1. La3S4 (I-43d): HSE06 hybrid DFT total magnetic moment per atom 0.00 μB per atom
2. CaMgSc4O8 (R3m): r2SCAN meta-GGA m*_DOS (electrons) 1.7 m_e, CB effective density of states at room temperature 5.4e+19 cm^-3, CB1–CB2 separation 0.00 eV, effective hole mass 2.8 m_e, valence-band density-of-states effective mass 6.9 m_e, Nv at room temperature 4.6e+20 cm^-3
3. Sr2SnO3F2 (P4/nmm): DFT (PBEsol) bulk elastic modulus 87 GPa
4. LiNdP4O12 (lithium neodymium tetraphosphate) (C2/c): r2SCAN meta-GGA rms displacement of P along the a axis at 298 K 0.078 Å, root-mean-square displacement of phosphorus atoms along b at 298 K 0.077 Å, P c-axis RMS displacement at 298 K 0.082 Å, rms displacement of O along the a axis at 298 K 0.104 Å, root-mean-square displacement of oxygen atoms along b at 298 K 0.100 Å, O c-axis RMS displacement at 298 K 0.103 Å
5. Li3Y2GaN4 (P-3m1): r2SCAN meta-GGA total magnetic moment per atom 0.00 μB per atom
6. LiNbS3 (R3c): r2SCAN meta-GGA atomic volume 19.5 Å³/atom
7. Mo6MgCd (Pm-3), 1 + 1 superlattice: HSE06 hybrid DFT ΔEf 0.35 eV atom⁻¹
8. pyrite-type palladium diantimonide: r2SCAN meta-GGA Pd 4d partial density of states at the Fermi level per eV per Pd atom 0.11, Sb 5s partial density of states at the Fermi level per eV per Sb atom 0.034, Sb 5p partial density of states at the Fermi level per eV per Sb atom 0.33
9. KPbMn2Br8 (P-3): HSE06 hybrid DFT maximum absolute site-projected moment within Mn spheres 4.33 Bohr magnetons, maximum absolute site-projected moment within Pb spheres 0.11 Bohr magnetons
10. V3Sn(100) deposited on TiC(100): r²SCAN+rVV10 work per unit area to separate the interface into two free surfaces 2.90 J/m², minimum interfacial distance 1.95 Å, work function difference (V3Sn minus TiC) -0.910 eV
11. alpha-gallium nitride, B–As complex (BGa–AsN): HSE06 hybrid DFT (remark: As_N–B_Ga(+4) may not be converged) metastable charge-state transition level (4+/3+) referenced to the VBM 0.67 eV, metastable charge-state transition level (4+/3+) under the CBM 2.52 eV
12. B6O (boron suboxide) (R-3m): PBE+D3 rigidity modulus μ of the isotropic aggregate 211 GPa, aggregate Young's modulus 487 GPa, Poisson coefficient ν in the isotropic approximation 0.152, elastic stiffness constant C11 597 GPa, elastic stiffness constant C12 129 GPa, elastic stiffness constant C13 51.5 GPa; vs expt.: shear modulus = 206 GPa (polycrystal), Young's modulus = 470 GPa (ceramic, 298 K, with <1% boron, extrapolated to zero porosity)
13. Sc5S6 (010) surface (C2/m), 16.3 Å slab: r2SCAN meta-GGA average distance from each atom to its closest neighbor 2.545 Å, slab thickness between the outermost nuclei 14.93 Å, minimum interatomic distance 2.454 Å
14. Li4FeN2 (lithium nitridoferrate(II)) (P-1): r2SCAN meta-GGA electron effective mass at 18° from the b axis 0.83 m_e, effective mass of electrons at an angle of 7° to the crystallographic c axis 2.6 m_e, electron effective mass at 19° from the normal to the bc plane 4.8 m_e
15. Na3BaCa2BiSb2 (Amm2): r²SCAN+rVV10 formation energy relative to the convex hull 13 meV atom⁻¹, atomisation energy per atom 2.97 eV atom⁻¹, density 4.40 g/cm^3, SOC-corrected formation energy -0.943 eV atom⁻¹
16. delafossite copper aluminum oxide (R-3m), +2% (10-10) biaxial strain: DFT (PBEsol) lowest optical phonon frequency at Γ (imaginary shown as negative) 153.4 cm-1, mean electronic dielectric constant ε∞ 5.665, mean long-wavelength refractive index 2.380; vs expt.: unstrained CuAlO2 (R-3m): electronic permittivity = 5.1 (single crystal, in the basal plane, fit to refractive-index dispersion from interference fringes)
17. AgZnInSe3 (Cm), Se-site vacancy (VSe), 2a position with (x, y, z) = (0.5, 0, 0.27): HSE06 hybrid DFT (remark: further charges may be stable) charge-state transition level (2+/0) referenced to the VBM 0.17 eV, charge-state transition level (2+/0) under the CBM 0.78 eV
18. Si2Te3 (silicon telluride) (P-31m): r²SCAN+rVV10 density 5.15 g/cm^3, formation energy with respect to competing phases 97 meV atom⁻¹, atomisation energy per atom 3.43 eV atom⁻¹, total density of states (TDOS) at EF 0.41 per eV per atom; vs expt.: Si2Te3 (hexagonal, P-31c): density = 4.5 g/cm³
19. Hf3FeAl3Si2 (P-62m): r2SCAN meta-GGA ΔEf -0.56 eV atom⁻¹
20. Cs2ZrI4Br2 (C2/m): r²SCAN+rVV10 shifted to the HSE06 gap long-wavelength refractive index 2.07, electronic part of the relative permittivity (εel) 4.30, index of refraction n for 589 nm light 2.22, zero-frequency electronic birefringence Δn(0) 0.075, optical anisotropy Δn (589 nm) 0.130, νd 7.6
21. LiCu2BiS4 (I-42m): HSE06 hybrid DFT lowest optical phonon frequency at Γ (imaginary shown as negative) 69.08 cm-1
22. Ca5TiN4F2 (Amm2): r2SCAN meta-GGA mean Bader effective charge QB of Ca 1.46 e, mean Bader effective charge QB of Ti 1.97 e, mean Bader effective charge QB of N -1.88 e, mean Bader effective charge QB of F -0.89 e
23. Tl2SiF6 (thallium hexafluorosilicate) (Fm-3m): r²SCAN shifted to the HSE06 gap direct absorption edge (α = 10 μm⁻¹) 6.25 eV, α_direct at λ = 589 nm 0.00 per μm, ideal solar conversion efficiency of a 0.5 micron thick PV cell without phonon-assisted absorption 0.0 %
24. C24H24B2O6 (P-1): r²SCAN+rVV10 formation energy relative to the convex hull 208 meV atom⁻¹, atomisation energy per atom 5.14 eV atom⁻¹, density 1.45 g/cm^3
25. La2Zr2BiPb (Imma): PET-MAD-S 1.6 (machine-learned potential) atomic volume 29.5 Å³/atom
26. V4GeC2As (P-6m2): r2SCAN meta-GGA ε2^inter(0.5 eV) 50, ε2^inter(0.75 eV) 45, ε2^inter(1 eV) 46, ε2^inter(1.25 eV) 39, ε2^inter(1.5 eV) 31, ε2^inter(2 eV) 16
27. NaSrBi, (10-10) film, ~7 Å thick, indexed on the ordered crystal's axes, outermost Sr replaced by Ca: HISS+SOC calculated lowest direct band-gap energy E_dir 0.454 eV
28. VNiRuPt (Pmmm): r²SCAN+SOC spin-only saturation magnetization μ₀M_s 0.15 T
29. Sc2Hf3N4 (P-3m1): PET-OMat-S (machine-learned potential) ΔEf -1.75 eV atom⁻¹
30. RbWO(P2O7) (P21/c): r²SCAN+U (remark: without LO-TO splitting) highest-frequency Γ mode without LO–TO splitting 1273 cm-1
31. alpha-Si3N4 (P31c), B on N's site, site 2a at 0 0 0.29: r²SCAN with HSE06 band edges charge-state transition level (-/2-) referenced to the VBM 5.02 eV, charge-state transition level (-/2-) under the CBM 1.11 eV
32. VMnAl (I4mm): DFT-LDA density of states within about 0.2 eV of the Fermi energy 0.952 states/eV per atom, average electron speed at the Fermi level 2.196 10⁵ m/s